Compound  Symmetry  System  experimental value  Theory  Remark  Result
Mg2HgZn3S6  Cm, no. 8  Sb replacing Zn (Sb_Zn) (site 3 of 3), 1 in 9  -  DFT (LDA)  -  theoretical largest Eg near the Fermi energy 1.020 eV; theoretical gap between the highest occupied and lowest unoccupied levels 0.000 eV
wolframite-type ScNbO4  -  In replacing Nb (In_Nb), 1 in 4  undoped ScNbO4 (monoclinic wolframite-type, P2/c): band gap 4.8 eV (powder, UV-vis diffuse reflectance)  GW (G0W0@r²SCAN)  -  theoretical largest Eg near the Fermi energy 3.488 eV; theoretical gap between the highest occupied and lowest unoccupied levels 0.903 eV
CaThI6  R-3, no. 148  -  -  DFT (r2SCAN)  -  theoretical largest Eg near the Fermi energy 3.426 eV; theoretical gap between the highest occupied and lowest unoccupied levels 3.426 eV
Cs3Ag2Cl3Br2  Fmmm  I substituting for Cl (next to 6 Cs), 1 in 9  -  DFT (r2SCAN)  -  theoretical largest Eg near the Fermi energy 2.421 eV; theoretical gap between the highest occupied and lowest unoccupied levels 2.421 eV
Sr4IrO6  R-3c  As substituting for O, 1 in 24  -  PBE0  doubtful  theoretical largest Eg near the Fermi energy 1.766 eV; theoretical gap between the highest occupied and lowest unoccupied levels 1.766 eV
MgO2  Pa-3, no. 205  Ni replacing Mg (Ni_Mg), 1 in 16  MgO2 (Pa-3): optical gap 4.41 eV (nanostructure, UV-Vis absorption)  hybrid DFT (HSE06)  -  theoretical largest Eg near the Fermi energy 5.472 eV; theoretical gap between the highest occupied and lowest unoccupied levels 5.472 eV; net magnetic moment of the simulation cell (spin only) 2 μB; largest local spin magnetic moment μ_spin 1.724 μB
Mg2Sn2GeO8  C2/m, no. 12  Ga replacing Sn (Ga_Sn), 1 in 4  -  hybrid DFT (HSE06)  -  theoretical largest Eg near the Fermi energy 2.177 eV; theoretical gap between the highest occupied and lowest unoccupied levels 2.028 eV; net magnetic moment of the simulation cell (spin only) 1 μB; largest local spin magnetic moment μ_spin 0.775 μB
Li4Ca2MgSi2N6  C2/m, no. 12  As replacing N (As_N) (7-fold site), 16.7% As  -  DD-r²SCANH  -  theoretical largest Eg near the Fermi energy 4.125 eV; theoretical gap between the highest occupied and lowest unoccupied levels 4.125 eV
Ga3Al3N4P2  P-4m2, no. 115  -  -  hybrid DFT (HSE06)  -  theoretical largest Eg near the Fermi energy 1.295 eV; theoretical gap between the highest occupied and lowest unoccupied levels 1.295 eV
AgAlS2  P3m1, no. 156  Mo replacing Ag (Mo_Ag), 1 in 9  undoped AgAlS2 (I-42d): band gap 3.13 eV (single crystal, room-temperature gap)  hybrid DFT (HSE06)  -  theoretical largest Eg near the Fermi energy 1.502 eV; theoretical gap between the highest occupied and lowest unoccupied levels 1.502 eV; net magnetic moment of the simulation cell (spin only) 5 μB; largest local spin magnetic moment μ_spin 3.161 μB
MnZn2WO6  R3, no. 146  neutral F interstitial (F_i), 40-atom cell  -  hybrid DFT (HSE06)  not the ground state  theoretical largest Eg near the Fermi energy 1.871 eV; theoretical gap between the highest occupied and lowest unoccupied levels 1.871 eV; net magnetic moment of the simulation cell (spin only) 19 μB; largest local spin magnetic moment μ_spin 4.406 μB
wurtz-stannite Ag2CdGeS4  -  -  Ag2CdGeS4 (orthorhombic): band gap 2.32 eV  r²SCAN+rVV10  -  theoretical largest Eg near the Fermi energy 1.033 eV; theoretical gap between the highest occupied and lowest unoccupied levels 1.033 eV
InGa3S4  R3m  neutral Ga interstitial, 32-atom cell  -  vdW-DF-C09  -  theoretical largest Eg near the Fermi energy 0.929 eV; theoretical gap between the highest occupied and lowest unoccupied levels 0.000 eV
pyrochlore Lu2Sn2O7  -  -  -  r²SCAN50  -  theoretical largest Eg near the Fermi energy 7.789 eV; theoretical gap between the highest occupied and lowest unoccupied levels 7.789 eV
CaIrO3-type MgSiO3  -  Pt replacing Si (Pt_Si), 16.7% Pt  undoped MgSiO3 (enstatite, Pbca): band gap 8.8 eV (300 K, normal-incidence specular reflectance)  AM05  -  theoretical largest Eg near the Fermi energy 2.412 eV; theoretical gap between the highest occupied and lowest unoccupied levels 2.412 eV
Ga7Te10  R32, no. 155  C replacing Ga (C_Ga) (site 1 of 3), 1 in 14  -  hybrid DFT (HSE06)  -  theoretical largest Eg near the Fermi energy 0.776 eV; theoretical gap between the highest occupied and lowest unoccupied levels 0.000 eV
Na3LuCl6  R3, no. 146  neutral Na vacancy (V_Na) (site 3 of 3), 30-atom cell  -  DFT-PBEsol  -  theoretical largest Eg near the Fermi energy 5.416 eV; theoretical gap between the highest occupied and lowest unoccupied levels 0.000 eV
Mg2Zn6Sn4SO15  Cm  -  -  DFT-PBEsol  -  theoretical largest Eg near the Fermi energy 1.138 eV; theoretical gap between the highest occupied and lowest unoccupied levels 1.138 eV
Mo4SSe5Te2  P3m1, no. 156  -  -  r²SCAN+D3(BJ)  -  theoretical largest Eg near the Fermi energy 0.490 eV; theoretical gap between the highest occupied and lowest unoccupied levels 0.490 eV
ScInW2O8  P-3m1, no. 164  neutral W vacancy (V_W), 36-atom cell  -  hybrid DFT (HSE06)  -  theoretical largest Eg near the Fermi energy 4.409 eV; theoretical gap between the highest occupied and lowest unoccupied levels 4.409 eV
stannite Cu2HgSiTe4  I-42m, no. 121  Pd replacing Cu (Pd_Cu), 12.5% Pd  -  hybrid DFT (HSE06)  -  theoretical largest Eg near the Fermi energy 0.516 eV; theoretical gap between the highest occupied and lowest unoccupied levels 0.000 eV
Sc3Ga3Al2N8  P-4, no. 81  neutral Ga-on-Sc antisite (Ga_Sc) (site 1 of 2), 32-atom cell  -  hybrid DFT (HSE06)  -  theoretical largest Eg near the Fermi energy 4.063 eV; theoretical gap between the highest occupied and lowest unoccupied levels 4.063 eV
Ga9Al16Pb2P18As9  Cm  close pair  -  hybrid DFT (HSE06)  -  theoretical largest Eg near the Fermi energy 1.024 eV
In2Al2P3As  Cm  neutral Al vacancy (next to 1 As and 3 P), 32-atom cell  -  DFT-PBEsol  -  theoretical largest Eg near the Fermi energy 0.757 eV; theoretical gap between the highest occupied and lowest unoccupied levels 0.000 eV